Simulation summary

| Compound | Symmetry | Case | Theory | Remark | Result | measured |
|---|---|---|---|---|---|---|
| Pt4NiAu | P4/mmm | - | mBEEF | doubtful | net magnetic moment 0.3 μB/atom | - |
| 3R-copper(I) ferrite | - | Cu-site Zn, x_Zn = 25% | HSE06 | - | net spin moment of the cell 19 μB; largest spin moment on one atom 4.195 μB | - |
| CaLa2SnO6 | R3 | - | r2SCAN shifted to the HSE06 gap | - | refractive index at 589 nm (across c) 2.03; refractive index at 589 nm (along c) 1.96 | - |
| CoSbO2I | P21/m | - | r2SCAN+U+rVV10 | - | net magnetic moment 0.0 μB/atom | - |
| Mg2HgZnTe4 | Cm | - | LDA | - | calculated smallest direct gap 0.819 eV | - |
| Mn(SO4)2 | C2/m | at 300 K | r2SCAN+U+rVV10 | - | isochoric heat capacity 2.10 MJ/(m³ K) | - |
| Ca3Ge3Si | C2/m | - | r2SCAN | - | nearest neighbours (Ge–Si) 2.50 Å; nearest neighbours (Ge–Ge) 2.57 Å; nearest neighbours (Ca–Ge) 2.97 Å | - |
| LiGaSb2 | Pca21 | - | HSE06 | - | calculated least direct gap 0.14 eV | - |
| Ca2Pb3As3O12Br | P63/m | - | HISS | - | mean electron effective mass 0.89 m_e | - |
| Sn2Se3 | Pnma | (001) surface, 7.1 Å film | PBEsol | - | surface energy 0.1 J/m2 | - |
| Li9NS3 | Pm-3m | - | r2SCAN | - | strongest Raman line 592 cm-1; strongest Raman line percent of area 52; strongest Raman line efficiency 83 ×10⁻⁹ per cm per sr; total Raman efficiency 160 ×10⁻⁹ per cm per sr; mean electronic permittivity 4.10 | - |
| YMgPt2Al2 | P-3m1 | - | r2SCAN | - | nearest neighbours (Pt–Al) 2.53 Å; nearest neighbours (Mg–Al) 2.83 Å; nearest neighbours (Y–Pt) 3.14 Å | - |
| LiNbO3-type ZnTiO3 | R3c | Li on Zn's site, in the growth that favours it most | r2SCAN with HSE06 band edges | - | formation energy with Fermi level at valence band top (charge -1) 2.33 eV | - |
| NaLiMn2F6 | R3 | - | r2SCAN+U | - | formation energy -3.0 eV/atom | - |
| BaNb2O6 (barium metaniobate) | Pbam | (100) face, 6.1 Å thick film | HSEsol | - | calculated band gap 3.8 eV | bulk BaNb2O6 (C2221): band gap 3.84 eV (powder, diffuse reflectance) |
| Hg2CdTe2Se | Cmc21 | Te monovacancy | r2SCAN+rVV10 with HSE06 band edges | further charges may be stable | transition level above valence band (+2/0) 0.30 eV; transition level below conduction band (+2/0) 0.17 eV | - |
| monoclinic double perovskite strontium cobalt tungstate | - | T/K = 300 | r2SCAN+U | - | frequency below which heat is carried (50%) 58 cm-1; frequency below which heat is carried (90%) 308 cm-1 | - |
| SrAs | P-62m | T/K = 600 | r2SCAN+rVV10 | - | median free path (heat carriers) 13 nm; median speed (heat carriers) 2.2 km/s; median lifetime (heat carriers) 5.6 ps | - |
| La2Ti2SiO9 | C2/m | - | r2SCAN | - | formation energy -3.5 eV/atom | - |
| Pu2PON | P3m1 | - | HSE06 | - | calculated band gap 0.1 eV | - |
| V2MoO8 | Cmm2 | - | r2SCAN + SOC | The undoped crystal's own electrons and holes change the coefficient by 10 μV/K or more up to 10¹⁸ per cm³ at 900 K, and the second set's often at heavier doping and lower temperature too. Those values hang on the gap, and on giving electrons and holes the same relaxation time. r2SCAN usually makes a gap too narrow. HSE06 gives these bands a gap of 2.12 eV | undoped Seebeck coefficient (a, 600 K) -694 μV/K; undoped Seebeck coefficient (a, 900 K) -504 μV/K; undoped Seebeck coefficient (b, 600 K) -815 μV/K; undoped Seebeck coefficient (b, 900 K) -441 μV/K; undoped Seebeck coefficient (c, 600 K) 951 μV/K; undoped Seebeck coefficient (c, 900 K) 744 μV/K | - |
| Sc4Ir2Si | R-3m | - | HSE06 | - | calculated band gap 0.0 eV | - |
| Zn7CuO8 | P4/mmm | -2% (110) biaxial strain | HSE06 | doubtful | calculated band gap 1.1 eV | - |
| Cu2CdTe3O8Cl2 | P2/c | - | r2SCAN+U+rVV10 | - | volume 16 Å³/atom | - |